Reported measurements

- H13C6NO3 (P-1, Z = 2, 173 K, diffraction): volume of the conventional unit cell (measured) 392 Å³
- LiHg3 (hexagonal, P63/mmc, Z = 2): volume of the conventional unit cell (measured) 162 Å³